First-principles data

Crystal; Space group; System; Functional; Remark; Result; measured
Mg(IO3)2; P21; -; r²SCAN; -; "elastic stiffness C44 30.2 GPa; elastic stiffness C55 37.0 GPa; elastic stiffness C66 18.0 GPa; elastic stiffness C15 0.2 GPa; elastic stiffness C25 -0.3 GPa; elastic stiffness C35 -1.3 GPa"; -
ScLaSrO4; I4mm, tetragonal; -; r²SCAN; -; "per-atom electron population of the occupied O(2p) states 5.0; mean energy of the filled oxygen 2p states measured from the valence band edge -1.45 eV"; -
Zn3Pd7; C2/m, monoclinic; -; r²SCAN; -; absorptive part ε2 of the interband dielectric function averaged from 800 to 2500 nm 43; -
RhSc3Si3; Pnma, orthorhombic; Rh–Si exchange defect, charge: 0; r²SCAN; -; E_f (close antisite pair) 1.61 eV; -
Fe2Ca3N4; Imm2, orthorhombic; T = 600 K; r²SCAN; -; "phonon frequency below which 50% of the heat is carried 65 cm^-1; phonon frequency below which 90% of the heat is carried 208 cm^-1"; -
IrNi3Mg2Si4; P-4m2, tetragonal; -; r²SCAN; -; "elastic stiffness C11 211 GPa; elastic stiffness C12 110 GPa; elastic stiffness C13 117 GPa; elastic stiffness C33 251 GPa; elastic stiffness C44 51.2 GPa; elastic stiffness C66 78.8 GPa"; -
zircon VLuO4; -; uniaxial strain ∥ [001]: +2.4%; DD-r2SCANH; -; calculated energy band gap 5.37 eV; unstrained VLuO4 (I41/amd): band gap 3.79 eV (normal-incidence reflectance maximum)
Y6SeO12; R-3, rhombohedral; substitutional magnesium on the yttrium site (Mg_Y), atomic chemical potentials pinned by the products of host decomposition; r2SCAN with HSE06 band edges; further charges may be stable; energy of defect formation with the Fermi level at the gap centre 1.00 eV; -
AlTbSr2Se5; Cmc21, orthorhombic; substitutional zirconium on the terbium site (Zr_Tb); DD-RSH-CAM; "further charges may be stable; 4f levels left out"; "(+1/0) thermodynamic transition level above the valence band edge 2.23 eV; (+1/0) thermodynamic transition level below the conduction band edge 0.67 eV"; -
Sn3P4O14; P-1, triclinic; -; r2SCAN+rVV10; -; "elastic stiffness C11 132 GPa; elastic stiffness C12 37.4 GPa; elastic stiffness C13 21.0 GPa; elastic stiffness C22 90.0 GPa; elastic stiffness C23 17.5 GPa; elastic stiffness C33 77.3 GPa"; -
Mo5W2V; I4/mmm, tetragonal; -; r²SCAN; -; "absorption cross section per unit volume of a small sphere in water from 400 to 700 nm 9.9 μm²/μm³; absorption cross section per unit volume of a small sphere in water from 700 to 1350 nm 4.1 μm²/μm³"; -
La6Mg2CO; Fm-3m; -; r²SCAN; -; "ε′(633 nm) -5.7; imaginary permittivity ε″ at 633 nm 18"; -
Ti2Pt2In; P4/mbm; -; r²SCAN; -; "optical reflectivity R at 450 nm 54 %; optical reflectivity R at 550 nm 56 %; optical reflectivity R at 633 nm 58 %; optical reflectivity R at 650 nm 57 %"; -
Li2GeO3; Cmc21, orthorhombic; -; HSE06; -; "calculated minimum direct energy gap 5.73 eV; bandgap calculated with spin–orbit coupling (SOC) 5.67 eV"; optical gap 6.0 eV
TiVCo2; P4/mmm; -; r²SCAN; -; "L* (CIELAB colour) 78; CIE 1976 a* coordinate -1; colour coordinate b* -3; C* value in CIELAB color space 3"; -
In3Te4; C2/m, monoclinic; -; r2SCAN+rVV10; -; mean energy of the filled tellurium 5p states measured from the Fermi level -2.70 eV; -
Pd6NiMg; P4/mmm, tetragonal; -; r2SCAN with spin–orbit coupling; -; total spin magnetisation (μ₀M_spin) 0.22 T; -
Ni9Ba2B6; R-3c, rhombohedral; -; r²SCAN; -; compression modulus 153 GPa; -
wurtzite MgTe; -; +1.5% (0001) biaxial strain, out-of-plane dimension fixed; PET-OMAD-S+D3(BJ) (machine-learned potential); -; "energy difference ΔE with respect to the unstrained lattice 3.679 meV per atom; mean in-plane normal stress in the tension-positive convention 1.218 GPa"; -
CdAg2GeS4; Pna21, orthorhombic; -; RPBE; -; H adsorption energy (RPBE) 0.94 eV; -
Eu4As2O; I4/mmm; -; r2SCAN+rVV10; -; "L* (CIELAB colour) 58; CIE 1976 a* coordinate 0.00; colour coordinate b* -7; C* value in CIELAB color space 7"; -
LaPt5Ga2; Immm; -; r²SCAN; -; "elastic stiffness C11 211 GPa; elastic stiffness C12 138 GPa; elastic stiffness C13 118 GPa; elastic stiffness C22 321 GPa; elastic stiffness C23 139 GPa; elastic stiffness C33 235 GPa"; -
SrWO4(101)/Bi2O2Se(112) interface; -; -; r2SCAN+rVV10; -; "work of interfacial separation 0.733 J/m^2; shortest distance across the interface 2.47 Å; dipole-induced potential shift at the interface -0.857 eV"; -
SnRhCuS4; Imma, orthorhombic; -; r²SCAN; -; compression modulus 96 GPa; -